First-principles data

r²SCAN+rVV10 gives Rb2HgZrCl6 (R-3) a mean Bader atomic volume of rubidium of 29.7 Å3, a mean Bader atomic volume of mercury of 40.1 Å3, a mean Bader atomic volume of zirconium of 11.6 Å3 and a mean Bader atomic volume of chlorine of 32.9 Å3.

r²SCAN+rVV10 gives orthorhombic indium sulfide (Pbam) a mean Bader charge on indium atoms of 1.36 e and a mean Bader charge on sulfur atoms of -0.91 e.

DFT (r2SCAN) gives La2Br4ICl (Amm2) (at 4 GPa) a cell length a of 9.121 angstrom, a b of 4.255 angstrom, a unit cell dimension c of 11.81 angstrom, a calculated density of 5.503 g/cm3, an avg. NN distance r_NN of 2.998 angstrom and a min. Cl–1NN distance of 2.851 angstrom.

DFT (r2SCAN) gives tetragonal La2MgRh3Si4 (P-4m2) a minimum Rh–Si interatomic distance of 2.43 angstrom, a minimum Mg–Si interatomic distance of 2.60 angstrom and a minimum La–Si interatomic distance of 3.22 angstrom.

r²SCAN+U predicts that tetragonal chromium tantalate (I41md) has a mean onsite force constant of the chromium atoms of 337 N/m, a mean onsite force constant of the tantalum atoms of 459 N/m and a mean onsite force constant of the oxygen atoms of 244 N/m.

r²SCAN+rVV10 predicts that InSbTe3 (R3m) has a Pugh ratio (K/G) of 2.79, a compressional wave velocity of 2.65 km s⁻¹, a S-wave velocity V_S of 1.31 km s⁻¹, an average speed of sound of 1.47 km s⁻¹, a θ_Debye of 137 K and a minimum lattice contribution to the thermal conductivity of 0.29 W/mK.

DFT (PBE) gives AuIn2 (Fm-3m) a C33 of 76.7 GPa, a C44 of 19.4 GPa and a C66 of 19.4 GPa.

DFT (r2SCAN) gives orthorhombic ScVIr5SnB2 (Pmc21) a magnetic moment of 0.00 μB/atom.

rigid-ion Morse (force field) gives B1 strontium oxide (-1.2% (110) biaxial strain) a mean atomic volume of 16.8 A^3/atom. Experimentally, unstrained SrO (Fm-3m) has a volume of 14.99 Å³/atom (diffraction).

r²SCAN+rVV10 predicts that C4H12AgNS5 (Cc) has a principal EFG component V_zz at the Ag site of 6.99 ×10²¹ V/m², a (V_xx − V_yy)/V_zz at the Ag site of 0.20, a principal EFG component V_zz at the N site of -0.23 ×10²¹ V/m², a (V_xx − V_yy)/V_zz at the N site of 0.78, a N quadrupolar coupling constant C_Q (absolute value) of 0.112 MHz and a highest ν_NQR(N) of 0.105 MHz.

DFT (r2SCAN) predicts that tetragonal La2MgGa4Al3 (P-4m2) has a minimum Ga–Al interatomic distance of 2.49 angstrom, a minimum Mg–Ga interatomic distance of 2.68 angstrom and a minimum La–Al interatomic distance of 3.36 angstrom.

HSE06+SOC predicts that electron carriers in hexagonal K3Ta3O6(BO3)2 (P-62m) has a thermoelectric power (TEP) at 600 K with doping of 1e+18 per cubic centimetre of -544 uV/K, a thermoelectric power (TEP) at 600 K with doping of 1e+19 per cubic centimetre of -348 uV/K, a thermoelectric power (TEP) at 600 K with doping of 1e+20 per cubic centimetre of -175 uV/K and a thermoelectric power (TEP) at 600 K with doping of 1e+21 per cubic centimetre of -68 uV/K.